First-principles data

Compound	Symmetry	System	Functional	Result	expt.
zincblende ZnS	-	-	G0W0 from r²SCAN, before the exciton	computed band gap by G0W0, before the exciton 3.74 eV	-
Eu3(PO4)2	P-3m1	-	r²SCAN+rVV10	formation energy -3.1 eV/atom	-
TlAs	P-3m1	-	r²SCAN	volume 27 Å³/atom	-
chromatite (CaCrO4)	-	-	r²SCAN+U	density 3.17 g/cm³; energy above competing phases -184 meV/atom	density 3.12 g/cm³
AgReO4	P3_121	compare: structure	RPBE	volume in RPBE 29.15 Å³ per atom; formation energy in RPBE -1.311 eV per atom	AgReO4 (I41/a): formation enthalpy -736.38 kJ/mol; AgReO4 (I41/a): volume 14.18 Å³/atom (297 K, diffraction)
CoPdGeSi	P4mm	(110) surface, 9.3 Å film	LDA	density of states within about 0.2 eV of the Fermi level 0.654 states/eV per atom	-
BaZnGaPb2	I4mm	-	r²SCAN	resistivity at 300 K 15 μΩ cm	-
HgInTe2Br	Pmn2_1	-	HSE06 with spin-orbit coupling	band gap with spin-orbit coupling in HSE06 1.30 eV; spin splitting at the valence edge in HSE06 84 meV; Rashba coefficient of the valence edge in HSE06 1.46 eV Å; share of the valence edge's spins on one axis in HSE06 100 %; overall share of the valence edge's spins on one axis in HSE06 100 %; spin splitting at the conduction edge in HSE06 20 meV	-
Pt3CuGa8	Pm-3m	-	r²SCAN, from the optical spectrum	plasma energy of the free electrons 7.38 eV	-
4H-Ge	-	input structure in space group P63/mmc	PBEsol	shear modulus (Hill average) 45.50 GPa; Young's modulus (Hill average) 110.9 GPa; elastic constant C11 130.4 GPa; elastic constant C12 36.46 GPa; elastic constant C13 27.98 GPa; elastic constant C33 145.6 GPa	Ge (Fd-3m): shear modulus 54.8 GPa, Young's modulus 131.7 GPa (298 K)
RbLiSiO3	Cc	-	r²SCAN	electronic permittivity 2.55; lowest optical vibration at Γ 57 cm⁻¹; highest vibration at Γ, with the longitudinal shift 1104 cm⁻¹; mean frequency of the polar vibrations 146 cm⁻¹	-
Li2Sc2Zr2Pt5	I4/mmm	-	r²SCAN	density 11.01 g/cm³; energy above competing phases 57 meV/atom; cohesive energy 5.65 eV/atom; states at Fermi level 0.50 per eV per atom	-